Computed values

In experiments on bulk KPb2C2O6F (P63/mmc), the band gap is 3.9 eV (UV-vis absorption edge). At the HSE06+D3 level, a nanosheet of hexagonal KPb2C2O6F (space group P63/mmc, #194) (2L) shows a calculated smallest direct gap of 4.532 eV and a hole conductivity effective mass (directional harmonic mean) of 1.145 m₀.
At the DFT (r2SCAN) level, the LuB2/AlGaAs2(110) contact shows an interface energy of 0.87 J m-2.
When ZnI2 (P-3m1) is measured, the formation enthalpy is -208 kJ/mol (CdI2 type). According to r2SCAN+rVV10, ZnI2 (space group P-3m1) has an E_form of -0.57 eV per atom.
At the DFT (r2SCAN) level, tetragonal Sc2PtIn (space group P4/mmm, #123) shows a mean atoms-in-molecules (AIM) basin volume for Sc of 11.6 Å3, a mean atoms-in-molecules (AIM) basin volume for Pt of 27.4 Å3 and a mean atoms-in-molecules (AIM) basin volume for In of 30.1 Å3.
At the DFT (r2SCAN) level, rhombohedral SrMgPdAg (space group R3m, #160) shows a reflectance at 450 nm of 52 %, a reflectance at 550 nm of 65 %, a reflectance at 633 nm of 68 % and a reflectance at 650 nm of 68 %.
According to DFT (r2SCAN), orthorhombic YNi2B2 (space group Fddd, #70) (uniaxial strain ε = +1% along [001]) has a calculated E_gap of 0.00 eV.
According to DFT (r2SCAN), tetragonal CrFe2GaC (space group P4/mmm, #123) has a mean atoms-in-molecules (AIM) basin volume for Cr of 10.3 Å3, a mean atoms-in-molecules (AIM) basin volume for Fe of 10.9 Å3, a mean atoms-in-molecules (AIM) basin volume for Ga of 15.1 Å3 and a mean atoms-in-molecules (AIM) basin volume for C of 9.1 Å3.
According to r2SCAN+rVV10, monoclinic Ag(NO3)2 (space group P21/c, #14) has a rate of change of the band gap with pressure of 16.6 meV/GPa, a calculated V(dE_g/dV) of -0.46 eV, a calculated volume deformation potential of the minimum direct band gap of 0.02 eV, a logarithmic volume derivative of the magnetic moment of 0.05 and a bulk modulus −V(∂P/∂V) of 27.5 GPa.
According to DFT (r2SCAN), Cs2TlF6 (space group Fm-3m) has a mean local plus induced spin moment per F atom of 0.14 μ_B.
At the GFN1-xTB (tight binding) level, BeCu2Br4 (space group I-42m) shows an average electron effective mass of 0.30 m₀.
According to r2SCAN+U+rVV10, tetragonal CsMn4Cl9 (space group I41/a, #88) has a bulk modulus B of 23 GPa.
At the HSE06 with spin–orbit coupling level, hexagonal Ir6Sn5B2 (space group P-62m, #189) shows a 300 K thermoelectric power (TEP) without doping of -1 μV/K, a 600 K thermoelectric power (TEP) without doping of 3 μV/K and a 900 K thermoelectric power (TEP) without doping of 6 μV/K.
According to Boltzmann equation in r2SCAN, trigonal ordered Mg0.5Zn0.5O (space group P3m1, #156) has a wave-like tunneling fraction of the lattice thermal conductivity at room temperature from the Boltzmann transport equation with r2SCAN of 0.24 %, a ratio of largest to smallest principal lattice thermal conductivity at room temperature from the phonon Boltzmann equation at the r²SCAN level of 1.42, a 300 K lattice thermal conductivity (LTC) in the lowest-κ direction from r2SCAN Boltzmann transport calculations of 36.08 W/(m·K), an average phonon broadening relative to mode frequency at room temperature from the BTE with the r2SCAN functional of 0.86 % and a κl,avg (300 K, phonon BTE, r2SCAN) of 46.24 W/(m·K).
According to DFT (r2SCAN), tetragonal CoRh5Zn4 (space group P4/mmm, #123) (remark: metallic, and in good metals electrons carry most of the heat) has a B/G of 2.37, a longitudinal wave velocity of 5.47 km s⁻¹, a shear-wave speed cs of 2.84 km s⁻¹, a Debye sound velocity vD of 3.18 km s⁻¹, a Debye temperature of 400 K and a theoretical minimum κL of 1.1 W/(m·K).
Measurements on MoB2 (R-3m) find a = 3.012, c = 20.94 Å (powder XRD) and a density of 7.12 g/cm³ (rhomb). According to DFT (r2SCAN), β-MoB2 (space group R-3m, #166) has a lattice parameter a of 3.012 angstrom, a c-axis length of 20.88 angstrom, a ρ of 7.137 g/cc, an average nearest-neighbor distance of 1.933 angstrom, a shortest center-to-vertex distance in the B coordination polyhedron of 1.740 angstrom and a distance from boron to the furthest atom in its first coordination sphere of 1.847 angstrom.
According to r2SCAN+U, triclinic PrMnGeO5 (space group P-1, #2) (600 K) has a cubic-to-harmonic force ratio in percent at classical thermal displacements of 21, a percentage share of four-phonon interactions in the scattering of heat-conducting phonons of 9 and a coherences' conductivity κC as a percentage of total lattice thermal conductivity of 20.